DFT results

Ba2Sr2ZnAu intermetallic [P-4m2] was studied in vdW-DF3-opt1, where its theoretical energy gap equals 0.00 eV.

the rubidium zinc tin selenide Rb2ZnSnSe4 [I-42m] was studied in DD-r2SCANH with spin-orbit coupling, where its theoretical energy gap equals 3.26 eV.

Within revTPSS, CdRbSbCl6 [P312] is found to have a theoretical energy gap of 3.59 eV.

AgAlCl4 (silver tetrachloroaluminate) [I-4] was studied in r2SCAN+rVV10, where its theoretical energy gap equals 4.10 eV.

Within HSEsol, CdPbSeTe [P3m1] (at 3 GPa) is found to have a theoretical energy gap of 0.20 eV.

Within HSE06, the yttrium copper indium sulfide Y2CuInS4 [Cmcm] is found to have a theoretical energy gap of 1.35 eV.

Ag2TeI4 [C2/m] was studied in HSE06, where its theoretical energy gap equals 1.40 eV.

Within DD-r2SCANH+SOC, LaScO3 [P-6m2] (on the lattice of LaYO3) is found to have a theoretical energy gap of 4.07 eV. In the lab, unstrained LaScO3 (Pnma) shows a band gap of 6.0 eV (onset of optical conductivity).

Cs2IF [P4/nmm] was studied in HSE06, where its theoretical energy gap equals 5.07 eV.

The (110) surface of HfNH [F-43m] (10.4 Å film) was studied in PBEsol, where its theoretical energy gap equals 1.81 eV.

Ti3Ru intermetallic [Cmcm] was studied in sX-LDA, where its theoretical energy gap equals 0.00 eV.

Cs3HF2 [P-3m1] was studied in HSE06, where its theoretical energy gap equals 4.29 eV.